First-principles data

With DFT (r2SCAN), we obtain for ScHf2NiIr2Al3 (space group Amm2) an electronic DOS at the Fermi energy of 0.49 per eV per atom. With DFT (r2SCAN), we obtain for O<sub>2</sub>Ta<sub>3</sub>(001) (space group P4/mmm) a surface energy γ of 1.75 J/m^2. Calculations on BiNF3 (space group C2/c) with DFT (r2SCAN) yield a V/N of 17.1 Å^3/atom. Calculations on Cl on Se's site in β-GaSe (space group P63/mmc) with hybrid DFT (HSE06) yield a (1+/1-) defect level above the top of the valence band of 1.32 eV and a (1+/1-) defect level below the bottom of the conduction band of 0.56 eV. With DFT (r2SCAN), we obtain for Ag<sub>3</sub>F<sub>6</sub>Pb (space group Cmmm) a density ρ of 6.26 g/cm^3, an energy above the convex hull of competing phases of 46 meV atom⁻¹ and an E<sub>coh</sub> of 3.25 eV/atom. Calculations on La3Mg7In4 (space group C2/m) with DFT (r2SCAN) yield a resistivity × MFP, worst axis of 53.2 ×10⁻¹⁶ Ω m². With DFT (r2SCAN), we obtain for Rh<sub>3</sub>Th<sub>7</sub> (space group P6<sub>3</sub>mc) a 6d-projected electron count per Th site in the occupied bands of 2.8, an E<sub>F</sub>-referenced center of mass of the occupied Th 6d partial DOS of -1.88 eV, a 5f-projected electron count per Th site in the occupied bands of 0.5, an E<sub>F</sub>-referenced center of mass of the occupied Th 5f partial DOS of -1.56 eV, a 4d-projected electron count per Rh site in the occupied bands of 8.2 and an E<sub>F</sub>-referenced center of mass of the occupied Rh 4d partial DOS of -3.14 eV. With r²SCAN+rVV10, we obtain for Cl<sub>6</sub>K<sub>2</sub>NpTl (space group P2<sub>1</sub>/c) a distance to the convex hull of 60 meV atom⁻¹, an E<sub>coh</sub> of 3.84 eV/atom, a density ρ of 3.88 g/cm^3 and a formation energy with SOC of -2.103 eV/atom. Calculations on Ba<sub>3</sub>O<sub>18</sub>P<sub>4</sub>V<sub>2</sub> (space group P-1) with hybrid DFT (HSE06) yield a calculated band-gap energy of 3.22 eV. Calculations on CrH<sub>2</sub>O<sub>4</sub>V (space group Pm) with r²SCAN+rVV10 yield a shear modulus μ of 43 GPa and a modulus of elasticity in tension of 116 GPa. In experiments on SiV3 (A15 (beta-tungsten structure), Pm-3n), the work function is 4.4 eV ((001) face, previous measurement quoted). Calculations on A15 SiV<sub>3</sub>(111) (space group Pm-3n) (outermost layer 3 V, subsurface Si) with DFT (r2SCAN) yield a work function of 3.85 eV. With r²SCAN+rVV10 with HSE06 band edges, we obtain for the Ru(0001)/tetragonal zirconia-type ZrO<sub>2</sub>(101) interface an n-type barrier height of 1.78 eV.